Computed values

TeS in P212121 was studied in r2SCAN and r2SCAN+rVV10, where its static k value equals 13.1.

Within HSE06 with spin–orbit coupling, BiSe$_{2}$ (bismuth diselenide) in C2/m is found to have a number density of carriers of each sign without doping at 600 K of 3.3e+15 cm⁻³ and a number density of carriers of each sign without doping at 900 K of 2.5e+17 cm⁻³.

InSnSiN$_{3}$ in P6$_{3}$ was studied in r2SCAN+rVV10, where its crystallographic density D$_{x}$ equals 5.47 g/cm3, its E$_{hull}$ (compound itself excluded from the hull) equals 219 meV per atom and its cohesive energy of the solid equals 4.58 eV per atom.

Within rVV10, PoSe$_{2}$ in C2/m (remark: doubtful: it relaxed to a cell whose proportions differ from the given one's by over 8%) is found to have an E$_{form}$ of -0.06 eV per atom.

Within r2SCAN meta-GGA, SnHfSi$_{2}$O$_{8}$ in C2/m is found to have a volume of 10.0 Å3/atom.

Within r2SCAN meta-GGA, Er$_{2}$Pd$_{2}$In in P4/mbm is found to have an electronic density of states at the Fermi level N(E$_{F}$) of 0.46 per eV per atom.

Within DFT-LDA, AsSeCl in P6$_{3}$mc is found to have a calculated E$_{g}$ (direct) of 0.997 eV.

RbCuHfSe3 in P21/m was studied in HSE06 hybrid DFT, where its calculated bandgap energy equals 1.10 eV. In experiments on RbCuHfSe3 (Cmcm), the band gap is 1.2 eV (powder, diffuse reflectance).

YSi$_{2}$TaO$_{8}$ in I$\bar{4}$ was studied in HSE06+BSE, where its ground-state direct-exciton binding energy equals 0.913 eV, its E$_{X}$ (lowest bright state) equals 4.194 eV and its refractive index at λ = 589 nm from the Bethe–Salpeter equation equals 2.147.

Within r2SCAN meta-GGA, Cd$_{2}$Zn$_{5}$S$_{7}$ in R3m is found to have a lattice parameter a of 3.891 Å and a lattice parameter c of 67.69 Å.

Within r2SCAN meta-GGA, Ca$_{3}$Al$_{3}$N$_{5}$ in P$\bar{1}$ is found to have a calculated minimum direct band gap of 3.31 eV.

NiCu$_{3}$Be$_{4}$ in Im$\bar{3}$m was studied in r2SCAN meta-GGA, where its compression modulus equals 164 GPa.

Cs$_{2}$Li$_{4}$BiSb in Pmm2 was studied in r2SCAN+rVV10 shifted to the HSE06 gap, where its calculated absorption threshold measured from the band-gap energy equals 0.62 eV, its lowest photon energy with direct absorption coefficient α$_{dir}$ ≥ 10 μm⁻¹ equals 2.27 eV, its direct contribution to the absorption coefficient at 589 nm equals 5.9 per μm and its maximum theoretical PV efficiency for a 0.5-micrometer-thick absorber (direct absorption only) equals 20.5 %.

The $\mathrm{Cd_{Mg}}$ defect (next to 4 Mg and 4 Zr) in Mg$_{2}$ZrRh in F$\bar{4}$3m (1 of 16 replaced) was studied in DFT (PBEsol), where its energy of substitution equals -0.30 eV.

Within r2SCAN meta-GGA, a NiSi$_{2}$ contact to 3C-SiC(110) is found to have an interface energy E$_{int}$ of 1.88 J/m^2.

Within r2SCAN with spin–orbit coupling, electrons in La3Ga4Cl in I4/mcm (remark: The undoped crystal's own electrons and holes change the coefficient by 10 μV/K or more up to 10²¹ per cm³ at 300 K, up to 10²¹ at 600 K and up to 10²¹ at 900 K, and the second set's often at heavier doping and lower temperature too. Those values, of which some even have their sign reversed, hang on the overlap, and on giving electrons and holes the same relaxation time. r2SCAN can close a real gap. HSE06 gives these bands no gap) is found to have a Seebeck coefficient at 900 K and a carrier concentration of 1e+18 cm⁻³ of 3 uV/K, a Seebeck coefficient at 900 K and a carrier concentration of 1e+19 cm⁻³ of 3 uV/K, a Seebeck coefficient at 900 K and a carrier concentration of 1e+20 cm⁻³ of 3 uV/K and a Seebeck coefficient at 900 K and a carrier concentration of 1e+21 cm⁻³ of 10 uV/K.